compound; space group; method; remark; result; experiment
K3Np2O5F2; Cmcm; r2SCAN+U; -; "computed minimum direct energy gap 1.92 eV; computed Eg (with SOC) 1.58 eV"; -
YGeF7; P2_1/c, #14; HSE06; -; "computed minimum direct energy gap 8.71 eV; computed Eg (with SOC) 8.70 eV"; -
Mn2PdI6; P-31m, #162; HSE06; -; computed minimum direct energy gap 1.60 eV; -
La2Cu(SeO3)4; P2_1/c, #14; r²SCAN; -; computed minimum direct energy gap 1.89 eV; -
BaNb2O6; P-3, #147; HSE06; -; "computed minimum direct energy gap 5.62 eV; computed Eg (with SOC) 5.41 eV; volumetric mass density 4.95 g/cm3; energy relative to the most stable decomposition products -66 meV atom⁻¹"; "BaNb2O6 (phase not stated): density 5.44 g/cm³; BaNb2O6 (C2221): band gap 3.77 eV (powder, diffuse reflectance), band gap 3.84 eV (powder, diffuse reflectance)"
LuYV2O8; I-4m2; r²SCAN; -; computed minimum direct energy gap 3.33 eV; -
Ac2SeSF2; P-3m1, #164; HSE06; -; "computed minimum direct energy gap 3.16 eV; computed Eg (with SOC) 3.01 eV; computed lowest direct bandgap including spin-orbit interaction 3.01 eV"; -
TlInTeO6; P321, #150; HSE06; -; "computed minimum direct energy gap 1.96 eV; computed Eg (with SOC) 1.96 eV"; -
Na2Ag2TiS4; I-42m, #121; r2SCAN+rVV10; -; computed minimum direct energy gap 2.03 eV; -
YFe3IrAs12; R-3, #148; r²SCAN; -; computed minimum direct energy gap 0.78 eV; -
BaCo(SeO3)2; Pnma, #62; HSE06; -; computed minimum direct energy gap 4.44 eV; -
CaCo(SeO4)2; R-3, #148; r2SCAN+U; -; computed minimum direct energy gap 3.62 eV; -
InPS4; I-4, #82; HSE06; -; "computed minimum direct energy gap 3.68 eV; volumetric mass density 2.98 g/cm3; energy relative to the most stable decomposition products -16 meV atom⁻¹"; band gap 3.44 eV, density 3.16 g/cm³ (tetragonal)
ZnFeTi(PO4)3; R3c, #161; HSE06; -; computed minimum direct energy gap 4.16 eV; -
Cs2CeTb2Se6; C2/m; HSE06; 4f levels left out; computed minimum direct energy gap 2.11 eV; -
Pb3VBr8; R-3m; HSE06; -; "computed minimum direct energy gap 2.89 eV; computed Eg (with SOC) 2.45 eV"; -